Computed values

r2SCAN with HSE06 band edges gives Mo on Dy's site in DyMoO4Cl (space group C2/m) an emission linewidth at 300 K for electron capture by the +1 charge state of 0.56 eV.

DFT-HSE06 predicts that C₁₈H₁₃ClN₂O₂ (space group P1̄) has a calculated minimum direct energy gap of 2.58 eV and a calculated band gap including spin-orbit coupling of 2.49 eV.

r2SCAN + spin-orbit coupling gives ZrNi₂P₂ (space group P3̄m1) a Ni orbital magnetic moment (spin quantization axis along c) of 0.009 μB.

DFT-r2SCAN gives NbFe4P2 (space group P42/mnm) a density of states at the Fermi energy of 0.56 per eV per atom.

DFT (LDA) predicts that Na₃ReO₄ (space group I4̄2m) has a heat of formation of -1.83 eV per atom.

DFT-HSE06 gives C₆H₁₀CoN₂O₈ (space group C2/c) a magnitude of the largest Co magnetic moment within atomic spheres of 2.63 μB.

HSE06+BSE predicts that platinum dioxide (space group R3̄m) has a lowest bright exciton energy of 3.478 eV and a real part of the complex refractive index at 589 nm with excitonic effects of 2.889.

In the lab, YbAs (Fm-3m) shows a = 5.698 Å (diffraction). r2SCANh gives rock salt ytterbium arsenide a lattice parameter along the a axis of 5.800 Å.

r2SCAN+rVV10 predicts that F-43m SiC(111)B on Fm-3m Li2O(111) has a work of separation of 2.06 J/m^2, a shortest interatomic distance across the interface of 1.66 Å and an interfacial dipole shift of 2.76 eV.

DFT-r2SCAN predicts that Zr₄PdPt (space group P4/mcc) has a density of states at the Fermi energy of 1.03 per eV per atom.

DFT-r2SCAN gives BaAg₂TiF₈ (space group P2/m) a mean atoms-in-molecules (AIM) charge on Ag of 0.81 e, a mean atoms-in-molecules (AIM) charge on Ba of 1.74 e, a mean atoms-in-molecules (AIM) charge on Ti of 2.53 e and a mean atoms-in-molecules (AIM) charge on F of -0.74 e.

DFT-r2SCAN predicts that KDy(SO₄)₂·H₂O (space group P2₁/c) (remark: 4f levels left out) has an energy above the convex hull of 0.0 meV per atom and a density of 3.67 g/cm^3.

DFT-r2SCAN predicts that PdPt4Cu (space group P4/mmm) has a spontaneous magnetization of 0.12 T and a spin polarization at the Fermi level of -13 %.

HSE12s predicts that LaFeGe3 (space group I4mm) has a DOS near EF (about ±0.4 eV) of 0.342 states/eV per atom.

r2SCAN+rVV10 with HSE06 band edges predicts that monolayer BiOCl on WSi2(110) (remark: the sheet didn't stay whole; this method failed a lab check: a barrier's change between two contacts, against spectra) has a p-SBH of 3.979 eV.

r2SCAN+rVV10 predicts that Sn₃SbAs₂ (space group I4/mmm) has a current spin polarisation (positive for majority spin) of 0.00 %, an rms Fermi velocity of 13.99 10⁵ m/s, a smallest principal plasma frequency of 7.98 eV, a ρλ figure of merit of 10.5 10⁻¹⁶ Ω m², a resistivity times electron mean free path along the axis where the product is smallest of 10.0 10⁻¹⁶ Ω m² and a resistivity–mean free path product along the least favorable axis of 11.6 10⁻¹⁶ Ω m².